LaScNi2Sn2 in P-3m1, +0.75% shear strain between [11-20] and [0001] by PBEsol => softest optical mode frequency at q = 0 (negative if unstable) 90.89 1/cm
SiH3Br in Cmc21 by HSE06+D3 (remark: without LO-TO splitting) => highest-frequency Γ mode without LO–TO splitting 2289 1/cm
MoRe3O8 in No. 3 by r2SCAN => calculated band gap Eg 0.0 eV
Ni3C (01-12) [R-3c] grown on TiO2 (100) [P42/mnm] by r2SCAN+rVV10 (remark: this method failed a lab check: work of separation) => ideal work of separation 1.58 J/m^2
ThH2I2 in R-3m by r2SCAN+rVV10 => density of states effective mass for electrons 5.2 m_e, effective density of states at the conduction band edge at 300 K 3e+20 per cm³, gap to the next-higher conduction band 0.00 eV, mh* 1.1 m_e, DOS effective mass m*_DOS (holes) 2.1 m_e, valence band effective density of states Nv at 300 K 7.4e+19 per cm³
Hf2N2Se in Immm by PBEsol => softest optical mode frequency at q = 0 (negative if unstable) 47.24 1/cm, one-third of the trace of the high-frequency dielectric tensor 8.551, long-wavelength refractive index n∞ averaged over polarisation directions 2.924
BaDy2CuO5 in Pnma by HSEsol => E_f -2.9 eV/atom
HfZrTiPd4As4 in No. 6, absolute temperature 300 K by r2SCAN => frequency at 50% cumulative lattice thermal conductivity 41 1/cm, frequency at 90% cumulative lattice thermal conductivity 75 1/cm
TbBiI6 in No. 5 by r2SCAN+rVV10 shifted to the HSE06 gap => refractive index n for 589 nm light polarised normal to (001) 2.44, nb(589 nm) 2.51, real part of the refractive index for E ∥ a at 589 nm 2.51
Ti3Pd4Sb4 in No. 121 by r2SCAN (remark: without LO-TO splitting) => highest-frequency Γ mode without LO–TO splitting 249 1/cm
SrLa2Bi9 in No. 123 by r2SCAN+rVV10 => atomic volume 31 Å3/atom
chalcopyrite MgSiN2 by GLLB-SC => calculated minimum direct band gap 6.630 eV; vs lab value: MgSiN2 (Pna21): smallest direct gap 6.35 eV (film, optical transmittance)